ZrNbAs (space group I4/mmm), +0.8% biaxial strain in the (001) plane by GGA-PBEsol -> minimum optical phonon frequency ω_min at the Γ point (imaginary modes negative) 111.0 cm^-1
η-W4Co2C by r²SCAN -> Co-site Vzz -0.70 ×10²¹ V/m², Co-site field-gradient asymmetry parameter 0.00, unsigned quadrupole coupling constant (QCC) of Co 7.06 MHz, highest Co NQR frequency 1.51 MHz, C-site Vzz -0.11 ×10²¹ V/m², C-site field-gradient asymmetry parameter 0.00
Sr2SnS4 (space group Ama2), CB electrons by r2SCAN + SOC -> thermopower S with 1e+18 carriers/cm³ at 600 K -535 uV/K, thermopower S with 1e+19 carriers/cm³ at 600 K -340 uV/K, thermopower S with 1e+20 carriers/cm³ at 600 K -168 uV/K, thermopower S with 1e+21 carriers/cm³ at 600 K -70 uV/K
Hf3ZrC2N2 (space group C2/m), neutral C vacancy, 32-atom cell by GGA-PBEsol -> near-Fermi-level density of states (DOS, window half-width ≈ 0.4 eV) 0.245 states/eV per atom
Ca2NiSi2 (space group C2/m) by r²SCAN (remark: metallic, and in good metals electrons carry most of the heat) -> bulk-to-shear modulus ratio 2.36, longitudinal speed of sound 5.44 km/s, speed of sound (transverse waves) 2.83 km/s, mean acoustic wave velocity 3.17 km/s, Debye characteristic temperature 347 K, amorphous limit of the lattice thermal conductivity 0.84 W/(m K)
Ta2V2Mo3 (space group C2/m) by r²SCAN -> Ta 5d partial density of states at the Fermi level per eV per Ta atom 0.63, V 3d partial density of states at the Fermi level per eV per V atom 1.10, Mo 4d partial density of states at the Fermi level per eV per Mo atom 0.47
Ni6PtB3 (space group P21/m) by r²SCAN -> absorption cross section per unit volume of a small sphere in water from 400 to 700 nm 17 μm²/μm³, absorption cross section per unit volume of a small sphere in water from 700 to 1350 nm 4.7 μm²/μm³
C6H9Cl3O (space group P21/c) by r2SCAN+rVV10 -> C–H nearest-neighbor distance 1.09 angstrom, C–O nearest-neighbor distance 1.22 angstrom, C–Cl nearest-neighbor distance 1.77 angstrom
B2 ScZn by GGA-PBEsol -> volume 18.0 Å³/atom; vs measured: volume 18.80 Å³/atom (diffraction)
NaTiF4 (space group Pbcn) by r2SCAN+U -> average electron effective mass 45.00 m_e
Rb2KCrI6 (space group P-3m1) by HSE -> mass per unit volume 3.380 g/cm³, average nearest-neighbour interatomic distance 3.032 angstrom, lattice parameter a 8.218 angstrom, lattice constant c 8.599 angstrom, average K-site bond length (6 nearest neighbors) 3.507 angstrom
InSiSe3 (space group P-31m), valence-band holes by r2SCAN + SOC -> maximum PF/τ at 300 K 18 ×10¹⁰ W/(m K² s), maximum PF/τ at 600 K 42 ×10¹⁰ W/(m K² s), maximum PF/τ at 900 K 58 ×10¹⁰ W/(m K² s)
Sr2CaIn2Bi4 (space group C2/m) by r2SCAN+rVV10 -> plasma frequency ωp 3.09 eV, Fermi-surface rms average of vF 6.53 ×10⁵ m/s, λ × ρ0 38.0 ×10⁻¹⁶ Ω m², plasma frequency along the direction where it is lowest 1.41 eV, Drude plasma energy (maximum over directions) 3.90 eV, ρ × λ (best axis) 25.8 ×10⁻¹⁶ Ω m²
Sc4Ga7Si (space group Cm) by PET-OMAD-S (machine-learned potential) -> bulk modulus 77 GPa
La3Pd2Ga3 (space group P-62m) by r²SCAN -> plasma frequency ωp 3.69 eV, Fermi-surface rms average of vF 4.05 ×10⁵ m/s, λ × ρ0 15.2 ×10⁻¹⁶ Ω m², plasma frequency along the direction where it is lowest 2.90 eV, Drude plasma energy (maximum over directions) 4.90 eV, ρ × λ (best axis) 8.55 ×10⁻¹⁶ Ω m²
Zn2GeSiAs4 (space group I-4), at 600 K by r²SCAN -> grain-interior phonon thermal conductivity parallel to a at 100 nm grain size 4.6 W/(m K), κL ∥ b (within one 100 nm grain) 4.6 W/(m K), κL along c in a single 100 nm grain 4.0 W/(m K)